Calculated properties

* double perovskite barium calcium tungsten oxide (space group Fm-3m): a hybrid's calculation of manganese's light (HSE06 ΔSCF on r2SCAN+U's structure, scaled to measurement) emission energy E$_{em}$ of Mn²⁺ 2.012 eV
* MgZnSnO4 (space group Imma): a hybrid's calculation of manganese's light (HSE06 ΔSCF on r2SCAN+U's structure, scaled to measurement) emission energy E$_{em}$ of Mn²⁺ 2.463 eV